When PtS (P42/mmc) is measured, the volume is 18.36 Å³/atom (diffraction). Calculations on the platinum sulfide PtS (I4/mmm) with HSE06 hybrid DFT yield a volume of 22.3 Å³ per atom. With HSEsol, we obtain for YAg8Al7Te16 (I-4) a volume of 30.5 Å³ per atom. With r²SCAN+rVV10, we obtain for Ba6Pd2Ga intermetallic (Fmmm) a volume of 40.1 Å³ per atom. With r2SCAN meta-GGA, we obtain for SrMgPd intermetallic (Pnma) a volume of 25.0 Å³ per atom. Calculations on the zirconium iron rhodium silicide ZrFeRhSi2 (I-4m2) with r2SCAN meta-GGA yield a volume of 14.7 Å³ per atom. Calculations on the rubidium potassium beryllium arsenide Rb2K2BeAs2 (R-3m) with TM yield a volume of 35.5 Å³ per atom. With r2SCAN meta-GGA, we obtain for Ag5AsO6 (C2/m) a volume of 12.7 Å³ per atom. Calculations on the potassium cobalt oxide K9Co7O16 (P2) with r²SCAN+U yield a volume of 16.1 Å³ per atom.